{"formula": "rhombohedral ordered In0.5Ga0.5O", "sg": "R-3m, rhombohedral", "case": "for T = 600 K", "xc": "r2SCAN", "frequency ω at which the normalized cumulative κ_L of 100 nm grains reaches 50% [cm^-1]": 111, "frequency ω at which the normalized cumulative κ_L of 100 nm grains reaches 90% [cm^-1]": 296}
{"formula": "Al2Si5C5N2", "sg": "R3m", "case": "temperature: 300, grain: 20", "xc": "Boltzmann equation in r2SCAN+rVV10", "direction-averaged lattice contribution to the thermal conductivity at room temperature from Boltzmann transport theory at the r2SCAN level [W/(m K)]": 244.44, "lowest principal lattice thermal conductivity at room temperature from the phonon Boltzmann equation with r2SCAN force constants [W/(m K)]": 179.20, "κ_L anisotropy (max/min) at room temperature from the r²SCAN phonon BTE": 1.55, "mean fractional phonon linewidth at room temperature from r²SCAN Boltzmann transport calculations [%]": 0.15, "proportion of κ_L due to wave-like phonon tunnelling at room temperature (Boltzmann equation, r2SCAN) [%]": 0.38, "orientationally averaged lattice contribution to the thermal conductivity for a crystallite size of 20 nm at room temperature (vdW-corrected r2SCAN) [W/(m K)]": 29.4}
{"formula": "Tl5Cd2Cl12", "sg": "C2/m", "xc": "r2SCAN+rVV10", "DOS(E_F) [per eV per atom]": 0.36}
{"formula": "C10H16Cl5Cu3N4Se2", "sg": "C2/c", "xc": "r2SCAN+rVV10", "energy above the convex hull [meV atom⁻¹]": 262, "cohesion energy [eV/atom]": 4.16, "calculated density [g/cc]": 2.47}
{"formula": "alpha-BeSO4", "case": "for T = 300 K", "xc": "r2SCAN", "κ_L [W/(m K)]": 16, "monoisotopic lattice thermal conductivity [W/(m K)]": 16, "lattice thermal conductivity at a grain size of 100 nm [W/(m K)]": 12, "lattice thermal diffusivity (D_lat) [mm²/s]": 8.2, "ρc_v [MJ/(m³ K)]": 1.99, "heat-capacity-weighted anharmonic linewidth (% of frequency)": 1.2}
{"formula": "tetragonal Zn2CaSi2", "sg": "P4/nmm, tetragonal", "xc": "r2SCAN", "ε_2^inter(0.5 eV)": 25, "ε_2^inter(0.75 eV)": 25, "ε_2^inter(1 eV)": 13, "ε_2^inter(1.25 eV)": 8.8, "ε_2^inter(1.5 eV)": 8.1, "ε_2^inter(2 eV)": 16}
{"formula": "rhombohedral TlCdF6", "sg": "R-3, rhombohedral", "xc": "r2SCAN+SOC", "mean density of states in a window of roughly ±0.2 eV centred on E_F [states/eV per atom]": 0.439}
{"formula": "tetragonal Pd2ZrLa", "sg": "P4/mmm, tetragonal", "xc": "r2SCAN", "remark": "metallic, and in good metals electrons carry most of the heat", "bulk-to-shear modulus ratio": 3.84, "longitudinal sound velocity [km s⁻¹]": 3.95, "v_t [km s⁻¹]": 1.74, "Debye velocity [km s⁻¹]": 1.96, "characteristic Debye temperature Θ [K]": 210, "theoretical minimum κ_L [W/(m K)]": 0.53}
{"formula": "tetragonal PtMnO4", "sg": "I4_1md, tetragonal", "xc": "r2SCAN", "site magnetic moment (max.) [μB]": 2.40, "saturation magnetisation μ_0M_s [T]": 0.00, "energetic preference for ferromagnetism over the lowest-lying alternative ordering [meV per magnetic atom]": -30}
{"formula": "inverse spinel Al2NiO4", "sg": "Imma, orthorhombic", "xc": "r2SCAN+U and HSE06", "static relative permittivity": 8.5, "experiment": "Al2NiO4 (alloy, Fd-3m): static permittivity = 8.04 (microwave measurement)"}
{"formula": "α-TeO2", "sg": "P4_12_12, tetragonal", "case": "N replacing O, under the most favorable growth conditions for the defect", "xc": "r2SCAN with HSE06 band edges", "energy of defect formation with the Fermi level at the gap centre [eV]": 3.01}
{"formula": "orthorhombic Al4CuNiSr2", "sg": "Amm2, orthorhombic", "xc": "r2SCAN", "Re ε_r at 633 nm wavelength": -0.09, "ε″(633 nm)": 10}
{"formula": "orthorhombic CoCa2", "sg": "Pnma, orthorhombic", "xc": "r2SCAN+rVV10", "EFG V_zz (Co) [×10²¹ V/m²]": -3.00, "EFG asymmetry parameter η at the Co site": 0.44, "magnitude of the Co quadrupole coupling constant [MHz]": 30.5, "highest pure quadrupole resonance frequency of cobalt [MHz]": 6.41}
{"formula": "Na(110) coating on LiYF4(112)", "xc": "r2SCAN+rVV10", "remark": "this method failed a lab check: a work of adhesion's change between two substrates", "ideal work of separation [J/m2]": 0.28, "work of adhesion (capped at twice the metal surface energy) [J/m2]": 0.28, "contact angle θ [degrees]": 85}
{"formula": "ordered Hf0.75Ti0.25S1.25Se0.75", "case": "neutral Se vacancy (site 3 of 3) in a sheet, 36-atom supercell", "xc": "HISS", "remark": "doubtful", "conduction band minimum below the vacuum level [eV]": 5.09}
{"formula": "monoclinic SrTeO3", "sg": "P2_1/c, monoclinic", "xc": "a search for surface states (r2SCAN)", "semilocal-DFT surface bandgap [eV]": 4.20}